First-principles data

r2SCAN gives orthorhombic Sc$_3$ZrFe in Pnma, #62 a T$_N$ of 96 K, a molecular-field ordering temperature of 121 K, a Weiss constant θ of -36 K, a magnon bandwidth of 68 meV, a largest spin-wave velocity of 23 km/s and a spin-wave velocity along the slowest direction of 15 km/s.
r2SCAN+U gives trigonal Tl$_3$MgNi$_2$F$_9$ in P$\bar{3}$m1, #164 a T$_N$ of 49 K, a molecular-field ordering temperature of 110 K, a Weiss constant θ of -116 K, a magnon bandwidth of 28 meV, a largest spin-wave velocity of 10 km/s and a spin-wave velocity along the slowest direction of 3.0 km/s.
r2SCAN gives VCo4Al5 in P4/mmm (remark: The state that began with all its spins parallel has moments of quite other sizes and reversed spins on V and Co2, and lies 24 meV per spin above this order in r2SCAN, which is far less than spins in those directions do in the model. So its spins don't follow the model, and none of these values can be relied on) a T$_N$ of 762 K, a molecular-field ordering temperature of 1430 K, a Weiss constant θ of -1280 K, a magnon bandwidth of 584 meV and a spin-wave velocity along the slowest direction of 110 km/s.
r2SCAN+U gives ilmenite NiTiO$_3$ in R$\bar{3}$, #148 a T$_N$ of 13 K, a molecular-field ordering temperature of 16 K, a Weiss constant θ of -1.0 K, a magnon bandwidth of 4.6 meV and a largest spin-wave velocity of 1.3 km/s. In the lab, it shows a Néel temperature of 23 K, a Curie-Weiss temperature of -13 K (ilmenite, dc susceptibility) and a highest magnon energy of 3.7 meV (at 2.4 K, by inelastic neutron scattering, on a single crystal).
r2SCAN gives orthorhombic Gd$_2$HfO$_5$ in Cmcm, #63 a T$_N$ of 3.7 K, a molecular-field ordering temperature of 12 K, a Weiss constant θ of -16 K, a magnon bandwidth of 1.0 meV and a largest spin-wave velocity of 0.42 km/s.
r2SCAN+U gives BaFe(BO3)2 in P-1 a T$_N$ of 78 K, a molecular-field ordering temperature of 131 K, a Weiss constant θ of -35 K, a magnon bandwidth of 23 meV, a largest spin-wave velocity of 7.5 km/s and a spin-wave velocity along the slowest direction of 1.4 km/s.
r2SCAN+U predicts that monoclinic BaLaCoTaO$_6$ in Cm, #8 has a T$_N$ of 12 K, a molecular-field ordering temperature of 16 K, a Weiss constant θ of -17 K, a magnon bandwidth of 2.8 meV and a largest spin-wave velocity of 2.0 km/s.
r2SCAN gives monoclinic Ag$_2$TiV$_2$S$_6$ in C2/m, #12 a T$_N$ of 161 K, a molecular-field ordering temperature of 730 K, a Weiss constant θ of 730 K and a magnon bandwidth of 329 meV.
r2SCAN gives Ca2Mn2P2N in C2/m a T$_N$ of 780 K, a molecular-field ordering temperature of 1540 K, a Weiss constant θ of -1280 K, a magnon bandwidth of 246 meV, a largest spin-wave velocity of 83 km/s and a spin-wave velocity along the slowest direction of 31 km/s.
r2SCAN predicts that SrCa2IrO6 in P21/c has a T$_N$ of 37 K, a molecular-field ordering temperature of 60 K, a Weiss constant θ of -117 K, a magnon bandwidth of 16 meV, a largest spin-wave velocity of 11 km/s and a spin-wave velocity along the slowest direction of 3.1 km/s.
r2SCAN predicts that KCoO2 in I-42d has a T$_N$ of 793 K, a molecular-field ordering temperature of 1210 K, a Weiss constant θ of -1130 K, a magnon bandwidth of 188 meV and a largest spin-wave velocity of 56 km/s.
r2SCAN gives tetragonal BaFe$_2$AsP in I4mm, #107 a T$_N$ of 251 K, a molecular-field ordering temperature of 517 K, a Weiss constant θ of -1170 K, a magnon bandwidth of 321 meV and a largest spin-wave velocity of 110 km/s.
r2SCAN gives RuAg2F6 in P4/mnc, no. 128 a T$_N$ of 6.6 K, a molecular-field ordering temperature of 9.7 K, a Weiss constant θ of -18 K, a magnon bandwidth of 3.4 meV, a largest spin-wave velocity of 2.0 km/s and a spin-wave velocity along the slowest direction of 1.1 km/s.
r2SCAN gives trigonal PbMnIrO$_6$ in P$\bar{3}$1c, #163 a T$_N$ of 293 K, a molecular-field ordering temperature of 488 K, a Weiss constant θ of -530 K, a magnon bandwidth of 97 meV and a largest spin-wave velocity of 32 km/s.
r2SCAN predicts that rhombohedral PdSc$_3$O$_6$ in R$\bar{3}$, #148 has a T$_N$ of 2.3 K, a molecular-field ordering temperature of 3.9 K, a Weiss constant θ of -6.5 K, a magnon bandwidth of 1.1 meV, a largest spin-wave velocity of 0.64 km/s and a spin-wave velocity along the slowest direction of 0.10 km/s.
r2SCAN gives cubic Sr$_2$FeHfO$_6$ in Fm$\bar{3}$m, #225 a T$_N$ of 363 K, a molecular-field ordering temperature of 488 K, a Weiss constant θ of 364 K, a magnon bandwidth of 123 meV and a largest spin-wave velocity of 16 km/s.
r2SCAN gives tetragonal Cu$_2$MnHfS$_4$ in I$\bar{4}$2m, #121 a T$_N$ of 1.8 K, a molecular-field ordering temperature of 15 K and a Weiss constant θ of -46 K.
r2SCAN+U gives orthorhombic FeSeO$_4$ in Pmn2$_1$, #31 a T$_N$ of 24 K, a molecular-field ordering temperature of 37 K, a Weiss constant θ of -52 K, a magnon bandwidth of 5.7 meV, a largest spin-wave velocity of 2.6 km/s and a spin-wave velocity along the slowest direction of 0.83 km/s.
r2SCAN predicts that tetragonal NiCoTe$_2$ in P$\bar{4}$m2, #115 (remark: With all its spins parallel, the crystal lies 38 meV per spin above this order in r2SCAN+rVV10, which is far less than in the model. So its spins don't follow the model, and none of these values can be relied on) has a T$_N$ of 459 K, a molecular-field ordering temperature of 584 K and a magnon bandwidth of 213 meV.
r2SCAN predicts that RbK2PtO4 in I-4m2 has a T$_N$ of 4.7 K, a molecular-field ordering temperature of 12 K and a Weiss constant θ of -34 K.
r2SCAN gives NaAgF3 in P21/c a T$_N$ of 37 K, a molecular-field ordering temperature of 297 K and a Weiss constant θ of -328 K.
r2SCAN predicts that monoclinic CsNi(SCN)$_3$ in P2$_1$/c, #14 has a T$_N$ of 3.5 K, a molecular-field ordering temperature of 16 K, a Weiss constant θ of 13 K, a magnon bandwidth of 8.2 meV and a largest spin-wave velocity of 0.92 km/s.
r2SCAN predicts that trigonal Nb$_3$V$_4$Sn$_2$ in P$\bar{3}$m1, #164 (remark: The state that began with all its spins parallel has moments of quite other sizes, and lies 115 meV per spin above this order in r2SCAN, which is far less than in the model. So its spins don't follow the model, and none of these values can be relied on) has a T$_N$ of 1380 K, a molecular-field ordering temperature of 1890 K, a Weiss constant θ of -607 K and a magnon bandwidth of 702 meV.
r2SCAN predicts that cubic VCo$_2$Cu in Fm$\bar{3}$m, #225 has a T$_N$ of 482 K, a molecular-field ordering temperature of 615 K, a magnon bandwidth of 611 meV and a largest spin-wave velocity of 140 km/s.